First-principles data

At the r2SCAN level, Ti₃NbFe in No. 12 shows a shear modulus of 44.6 GPa, a Young's modulus of 120 GPa, a Poisson ratio of 0.34, a density of 6.18 g/cm³, a hydrostatic bulk modulus of 126 GPa and a universal anisotropy index of 0.60. At the r2SCAN level, CrWO₄ in No. 65 shows a shear modulus of 118 GPa and a Young's modulus of 304 GPa. At the r²SCAN+rVV10 level, C₂₀H₂₀Cl₂N₂O₄ in No. 2 shows a shear modulus of 5.1 GPa, a Young's modulus of 13.8 GPa, a Poisson ratio of 0.34, a density of 1.53 g/cm³, a hydrostatic bulk modulus of 14.4 GPa and a universal anisotropy index of 3.7. According to r2SCAN, Li₃CuO₂ in No. 72 has a shear modulus of 55 GPa and a Young's modulus of 137 GPa. According to r2SCAN, CaGeO₃ garnet has a shear modulus of 67.1 GPa, a Young's modulus of 172 GPa, a Poisson ratio of 0.28, a density of 4.41 g/cm³, a hydrostatic bulk modulus of 129 GPa and a universal anisotropy index of 0.16. Experimentally, it has a density of 4.44 g/cm³ (garnet) and a bulk modulus of 124 GPa (garnet). Experimentally, CaGeO3 (Pnma) has a shear modulus of 109.5 GPa (ultrasonic interferometry with synchrotron X-rays). At the r2SCAN level, Zr5Al3N in P63/mcm shows a shear modulus of 77 GPa and a Young's modulus of 190 GPa. According to r²SCAN+rVV10, Ag₂SiTe₃ in No. 44 has a shear modulus of 13 GPa and a Young's modulus of 36 GPa.